Crystal, Symmetry, Case, expt., Functional, Calculated band gap [eV]
B6 Ca2 O11, #100, -, -, HSE06, 8.51
Cu2 Gd2 O2 S1 Te1, #99, -, -, HSE06, 1.92
Al4AsSb3, Pc, -, -, mBJ, 1.56
Cd1 Pb1 S1 Te1(11-20) surface, #160, 4.2 Å film, -, HSE06@PBE, 2.40
Cl8 Cs3 Li1 Mg2, #164, -, -, HSE06, 6.62
Ga1 In1 Te3, #9, -, -, HSE06, 1.37
Au2 Mg2 Pb2 Sr1, #166, -, -, HSE06, 0.00
orthorhombic Ga2Se3, Imm2, -, Ga2Se3 (phase not stated): band gap = 1.98 eV, GW (G0W0 from r2SCAN), 1.95
Mg1 N4 Ta2, #122, -, -, r2SCAN, 1.04
filled β-cristobalite-type CsTaN2, Fd-3m, -, "band gap = 2.2 eV (powder, diffuse reflectance)", LDA, 2.13
tetragonal perovskite SrHfO3, -, -1.5% biaxial strain in the (110) plane, "unstrained SrHfO3 (cubic perovskite, Pm-3m): band gap = 6.1 eV", r2SCAN, 4.70
Ge1 Mg4 Se5, #87, -, -, TPSS, 1.32
C4H11NO2S, #31, +1.12% shear strain between [100] and [001], -, HSE06+D3, 7.79
As2 Au1 Ca2, #12, -, -, HSE06, 0.00
Be1 Cd1 Ge2 P4, #82, -, -, HISS, 2.10
I, #139, -, I2 (orthorhombic): band gap = 1.3 eV (approximate value), GW (G0W0 from PBE), 0.00
C2 Nb2 Zr1, #71, -, -, SOGGA, 0.00
F5 Fe1 Sr1, #14, -, -, HSE06, 5.30
Ni2S3, R-3c, -, -, HSE06, 0.00
Al4 Cu2 Ir1, #65, -, -, PBEsol, 0.00
Ni1 Rh4, #87, at 2.5 GPa, -, HSE03, 0.00
As1 Ba1 Cl1 Yb1, #160, -, -, r2SCAN+rVV10, 0.00
Cu2 F8 Ga1 Sr1, #2, -, -, HSE06, 0.00
Ir2 Na3 Sc1 Te6, #12, -, -, HSE06, 1.28